Simulation summary

In experiments on Ta7Fe6 (R-3m), the Young's modulus is 257 GPa (nanoindentation). At the r2SCAN meta-GGA level, μ-Ta7Fe6 shows a rigidity modulus of 97 GPa and an E of 251 GPa. According to r2SCAN meta-GGA, dinickel boride (Ni2B) (I4/mcm) has a rigidity modulus of 113.6 GPa and an E of 300 GPa. At the r2SCAN meta-GGA level, CaNi6Zn6 (Immm) shows a rigidity modulus of 54.6 GPa, an E of 144 GPa, a negative ratio of transverse to axial strain of 0.32, a crystal density of 7.60 g/cm^3, a K of 131 GPa and an A^U of 0.44. According to r2SCAN meta-GGA, HgGa4As4S (R3m) has a rigidity modulus of 40.2 GPa, an E of 101 GPa, a negative ratio of transverse to axial strain of 0.26, a crystal density of 5.78 g/cm^3, a K of 69.2 GPa and an A^U of 0.56. According to r2SCAN meta-GGA, Hf4Ru5In (P4/mmm) has a rigidity modulus of 105 GPa, an E of 268 GPa, a negative ratio of transverse to axial strain of 0.28, a crystal density of 13.2 g/cm^3, a K of 204 GPa and an A^U of 0.18. According to r2SCAN+rVV10, Al3AsTe3 (Cm) has a rigidity modulus of 26.5 GPa, an E of 66.2 GPa, a negative ratio of transverse to axial strain of 0.25, a crystal density of 4.46 g/cm^3, a K of 43.5 GPa and an A^U of 0.81. According to r2SCAN meta-GGA, CoNiGe2 (Pmc21) has a rigidity modulus of 82.1 GPa, an E of 208 GPa, a negative ratio of transverse to axial strain of 0.27, a crystal density of 8.33 g/cm^3, a K of 148 GPa and an A^U of 1.1. At the r2SCAN meta-GGA level, ScCo4Ga3 (P4/mmm) shows a rigidity modulus of 90.6 GPa, an E of 226 GPa, a negative ratio of transverse to axial strain of 0.25, a crystal density of 8.15 g/cm^3, a K of 148 GPa and an A^U of 0.30. At the r2SCAN+rVV10 level, Cs5AsP4S12 (P42/m) shows a rigidity modulus of 8.2 GPa, an E of 20.6 GPa, a negative ratio of transverse to axial strain of 0.26, a crystal density of 3.18 g/cm^3, a K of 13.7 GPa and an A^U of 0.51. According to r2SCAN meta-GGA, CeIrAl (Pnma) has a rigidity modulus of 39.0 GPa, an E of 105 GPa, a negative ratio of transverse to axial strain of 0.35, a crystal density of 10.1 g/cm^3, a K of 117 GPa and an A^U of 0.25. According to r2SCAN+rVV10, C24H16Cl2CuN2O4 (P-1) has a rigidity modulus of 7.5 GPa, an E of 19.7 GPa, a negative ratio of transverse to axial strain of 0.32, a crystal density of 1.70 g/cm^3, a K of 12.4 GPa and an A^U of 22. According to r2SCAN+rVV10, ordered Sn0.5Ge0.5Te0.5Se0.5 (R3m) has a rigidity modulus of 11.7 GPa, an E of 30.0 GPa, a negative ratio of transverse to axial strain of 0.29, a crystal density of 5.49 g/cm^3, a K of 19.8 GPa and an A^U of 2.4.